monoclinic Pd8Sn2Sb (palladium tin antimonide) [C2/m, #12]; DFT (r2SCAN); states at Fermi level with spin-orbit coupling: 0.40 per eV per atom
tetragonal C8H24Cl4N2Pd [P4_2/mnm, #136]; r²SCAN+rVV10; mean Bader basin volume (N): 7.3 Å³; mean Bader basin volume (H): 5.9 Å³; mean Bader basin volume (Pd): 21.4 Å³; mean Bader basin volume (C): 9.3 Å³; mean Bader basin volume (Cl): 31.1 Å³
orthorhombic SrSnO3 (strontium tin oxide) [Imma, #74], Mo_{Sn}, 1 in 8; LDA+U; calculated widest gap near the Fermi level: 2.145 eV; calculated gap between filled and empty levels: 0.000 eV; vs expt.: undoped SrSnO3 (Pnma): band gap 3.9 eV (powder, 295 K, UV-Vis-NIR reflectance)
tetragonal Zr5Mn4Au intermetallic [P4/mmm, #123]; DFT (r2SCAN); log moment slope with log volume: 0.84; hydrostatic bulk modulus: 90.9 GPa
tetragonal Sr2Pt4ZnSi3 (strontium platinum zinc silicide) [P-4m2, #115]; DFT (r2SCAN); states at Fermi level with spin-orbit coupling: 0.48 per eV per atom
cubic LaBi(100) on a cubic NaF(100) substrate; r²SCAN+rVV10 with HSE06 band edges (remark: this method failed a lab check: a barrier's change between two metals on one substrate); electron barrier: 2.32 eV; hole barrier: 6.51 eV
cubic MgZrPt2 intermetallic [Fm-3m, #225]; DFT (r2SCAN); energy of formation: -1.03 eV/atom
trigonal NaMgVCl6 (sodium magnesium vanadium chloride) [P-31c, #163]; hybrid DFT (HSE06); sizes of the largest moments within atomic spheres (V): 1.76 μB
hexagonal NbMo3Se8 (niobium molybdenum selenide) [P-6m2, #187]; r²SCAN+D3(BJ); lowest optical phonon at the zone centre (negative if imaginary): 17.35 cm⁻¹
triclinic NiV2O6, (010) facet; r²SCAN+U+rVV10; surface ionization energy: 7.76 eV
tetragonal ThAl12 intermetallic [I4/mmm, #139], (321) facet; DFT (r2SCAN); surface energy: 1.04 J/m2
orthorhombic LaMg5Ga3 intermetallic [Cmcm, #63]; DFT (r2SCAN); field gradient Vzz (La): 7.09 ×10²¹ V/m²; field gradient's asymmetry (La): 0.44; quadrupole coupling size (La): 35.3 MHz; highest NQR line (La): 7.42 MHz
monoclinic Sr6Sc2Al4O15 (strontium scandium aluminum oxide) [C2, #5], V_{Al}, site 4c at 0.19 0.04 0.76; r²SCAN with HSE06 band edges (remark: further charges may be stable); emission width at 300 K (electron capture at charge -2): 0.78 eV
La8RuRh2Ir [P2/m]; DFT (r2SCAN); plasma frequency: 2.61 eV; rms Fermi velocity: 3.40 ×10⁵ m/s; resistivity times mean free path: 26.1 ×10⁻¹⁶ Ω m²; lowest plasma frequency: 2.37 eV; highest plasma frequency: 2.79 eV; resistivity times mean free path along best axis: 23.4 ×10⁻¹⁶ Ω m²
monoclinic FeAs3O9 [Cc, #9]; hybrid DFT (HSE06); calculated least direct gap: 4.24 eV
amorphous SiAlOxNy (Si:Al = 87:13, O:N = 24:76); r²SCAN+rVV10 (remark: a learned potential made the glass); harmonic heat capacity (100 K): 0.175 J/(g K); harmonic heat capacity (150 K): 0.328 J/(g K); harmonic heat capacity (200 K): 0.470 J/(g K); harmonic heat capacity (250 K): 0.594 J/(g K); harmonic heat capacity (300 K): 0.700 J/(g K); harmonic heat capacity (400 K): 0.858 J/(g K)
cubic Sr(NO3)2 [Pa-3, #205], small hole polaron; DFT (r2SCAN); trapping energy: 1.00 eV; level above valence band: 1.98 eV; distortion energy: 0.98 eV; hopping barrier: 0.40 eV
triclinic Zr3W(P2O7)4 [P1, #1]; hybrid DFT (HSE06); calculated band gap: 1.83 eV
orthorhombic CaLaPd2In4 intermetallic [Amm2, #38]; DFT (r2SCAN); elastic constant (C11): 98.8 GPa; elastic constant (C12): 69.6 GPa; elastic constant (C13): 50.0 GPa; elastic constant (C22): 121 GPa; elastic constant (C23): 51.8 GPa; elastic constant (C33): 96.9 GPa
chalcopyrite CuAlTe2, Te_{i}; r²SCAN+rVV10 with HSE06 band edges; zero phonon line (hole capture at charge -1): 1.49 eV; relaxation energy (hole capture at charge -1): 0.54 eV; mean phonon energy (hole capture at charge -1): 11 meV; lower bound on the Huang Rhys factor (hole capture at charge -1): 50.4; classical barrier to nonradiative capture (hole capture at charge -1): 0.42 eV; emission peak if radiative (hole capture at charge -1): 0.95 eV
orthorhombic CoNb2O6 (cobalt niobium oxide) [Pbcn, #60]; r²SCAN+U; energy above hull: 0.0 meV/atom; density: 5.52 g/cm³; vs expt.: density 5.56 g/cm³
orthorhombic SiP2 [Pnma, #62], at 600 K; r²SCAN+rVV10; median speed (heat carriers along the best direction): 3.3 km/s; median lifetime (heat carriers along the best direction): 16 ps
amorphous Ge31Se52Te17; r²SCAN+rVV10 (remark: a learned potential made the glass; this method failed its lab check; its conductivities tend to be low); Allen-Feldman thermal conductivity (600 K): 0.141 W/(m K)
rhombohedral Mg2HfCo9 intermetallic [R-3m, #166]; DFT (r2SCAN); log moment slope with log volume: 0.76; hydrostatic bulk modulus: 151 GPa
LaBiO3 [R3c]; hybrid DFT (HSE06); calculated band gap: 4.39 eV
tetragonal ZrO2(101)/tetragonal NbBO4(100); r²SCAN+rVV10; work of separation: 1.59 J/m²; shortest distance across: 1.87 Å; interface dipole: -1.02 eV
orthorhombic CaIrAs (calcium iridium arsenide) [Pnma, #62], neutral V_{Ca}; DFT (r2SCAN); change of the net moment by a vacancy: 0.00 μB
C6H4BrPO2 [P1], at 2 GPa; HSE06+BSE; binding energy of the lowest direct exciton: 1.508 eV; energy of the lowest bright exciton: 2.760 eV
monoclinic Ba2BiTaO6, (111) facet, O-terminated, with O and O beneath, from the bulk band edges; DFT (r2SCAN); surface ionization energy: 4.89 eV
tetragonal YNiBC [P4/nmm, #129]; r²SCAN+SOC (remark: The undoped crystal's own electrons and holes change the coefficient by 10 μV/K or more up to 10²¹ per cm³ at 300 K, up to 10²¹ at 600 K and up to 10²¹ at 900 K, and the second set's often at heavier doping and lower temperature too. Those values, of which some even have their sign reversed, hang on the overlap, and on giving electrons and holes the same relaxation time. r2SCAN can close a real gap. HSE06 gives these bands no gap); undoped conductivity over relaxation time (300 K): 230 ×10¹⁸ per Ω m s; undoped conductivity over relaxation time (600 K): 230 ×10¹⁸ per Ω m s; undoped conductivity over relaxation time (900 K): 230 ×10¹⁸ per Ω m s
hexagonal ZrWN2 (zirconium tungsten nitride) [P-6m2, #187]; DFT-PBEsol; energy of formation: -0.90 eV/atom
monoclinic Ga2SeS2 [Cc, #9]; DFT (r2SCAN); bulk over shear modulus: 1.47; longitudinal sound speed: 4.15 km/s; transverse sound speed: 2.47 km/s; mean sound speed: 2.74 km/s; Debye temperature: 287 K; minimum lattice thermal conductivity: 0.63 W/(m K)